Reported measurements

In the laboratory, GdH2 (Fm-3m, Z = 4) shows a volume of the unit cell of 149.1 Å³. In the laboratory, C7H4Cl4FGaO (P21/m, Z = 2, 123 K, diffraction) shows a volume of the unit cell of 580.3 Å³. According to lab measurements, HoSiIr (Pnma, Z = 4, diffraction) has a volume of the unit cell of 210.6 Å³. In the laboratory, LaYbS3 (Cmcm, Z = 4) shows a volume of the unit cell of 471.6 Å³. According to lab measurements, Ba3Zn2As4 (C2/m, Z = 2, 296 K, diffraction) has a volume of the unit cell of 505.4 Å³. According to lab measurements, C7H14IN5S2 (Pna21, 116 atoms per cell, 110 K, diffraction) has a volume of the unit cell of 1394 Å³. According to lab measurements, Te4P2O13 (P21/c, 76 atoms per cell, diffraction) has a volume of the unit cell of 1046 Å³. In the laboratory, C3H5O4N3 (Cc, 60 atoms per cell, 173 K, diffraction) shows a volume of the unit cell of 568.3 Å³. According to lab measurements, Mn13Si2SbO24 (P31m, 120 atoms per cell, diffraction) has a volume of the unit cell of 1285 Å³. According to lab measurements, Si3N4 (α, P31c, 28 atoms per cell) has a volume of the unit cell of 292.2 Å³. According to lab measurements, ZnH8C6N4Cl2 (P212121, Z = 4, 100 K, diffraction) has a volume of the unit cell of 1074 Å³. In the laboratory, RbPSe6 (Pca21, Z = 4, 293 K, diffraction) shows a volume of the unit cell of 925.5 Å³. In the laboratory, MnS (face-centred cubic, Fm-3m, Z = 4) shows a volume of the unit cell of 142.6 Å³. According to lab measurements, Co3BiC9O9 (P63mc, Z = 2, diffraction) has a volume of the unit cell of 778.2 Å³. In the laboratory, C8H5F3N2O (P-1, Z = 2, 295 K, diffraction) shows a volume of the unit cell of 415.7 Å³. According to lab measurements, CuFeS2 (chalcopyrite, I-42d, 16 atoms per cell) has a volume of the unit cell of 290.6 Å³. According to lab measurements, FeSe (Cmme, 8 atoms per cell, 50 K, neutron powder diffraction) has a volume of the unit cell of 155.3 Å³. According to lab measurements, DyMnO3 (hexagonal, P63cm, Z = 6, powder XRD) has a volume of the unit cell of 380.2 Å³. In the laboratory, BMo2 (I4/mcm, 12 atoms per cell, experimental value quoted from Kiessling) shows a volume of the unit cell of 145.5 Å³. In the laboratory, SbIrC2O2F6 (P-4n2, Z = 8, 203 K, diffraction) shows a volume of the unit cell of 1574 Å³. According to lab measurements, ZnAl2Se4 (defect chalcopyrite, I-4, Z = 2, 298 K) has a volume of the unit cell of 325.5 Å³. According to lab measurements, Cs2MnP4O12 (P21/c, Z = 4, diffraction) has a volume of the unit cell of 1194 Å³. In the laboratory, Ti4Cu2O (Fe3W3C type, Fd-3m, 112 atoms per cell, X-ray diffraction) shows a volume of the unit cell of 1517 Å³. According to lab measurements, DyNiGe2 (Immm, Z = 8, 293 K, diffraction) has a volume of the unit cell of 583.2 Å³. In the laboratory, Mg3Sb2 (P-3m1, Z = 1, polycrystal, powder X-ray diffraction) shows a volume of the unit cell of 130.5 Å³. In the laboratory, BaCdSe2O6 (Pnma, 40 atoms per cell, 273 K, diffraction) shows a volume of the unit cell of 643.9 Å³. In the laboratory, NdSi2Ni2 (I4/mmm, 10 atoms per cell, diffraction) shows a volume of the unit cell of 155.3 Å³. In the laboratory, U2TeN2 (I4/mmm, Z = 2, diffraction) shows a volume of the unit cell of 197.3 Å³. In the laboratory, Cs3Cr2I9 (R-3c, hexagonal axes, 84 atoms per cell, diffraction) shows a volume of the unit cell of 3569 Å³. According to lab measurements, LaFeSiH (tetragonal, P4/nmm, Z = 2, 300 K, synchrotron x-ray powder diffraction) has a volume of the unit cell of 130 Å³. In the laboratory, Nb3TlVCl11 (Pnma, Z = 4, 293 K, diffraction) shows a volume of the unit cell of 1480 Å³. In the laboratory, PdSb2 (pyrite, Pa-3, 12 atoms per cell, 298 K) shows a volume of the unit cell of 269.4 Å³.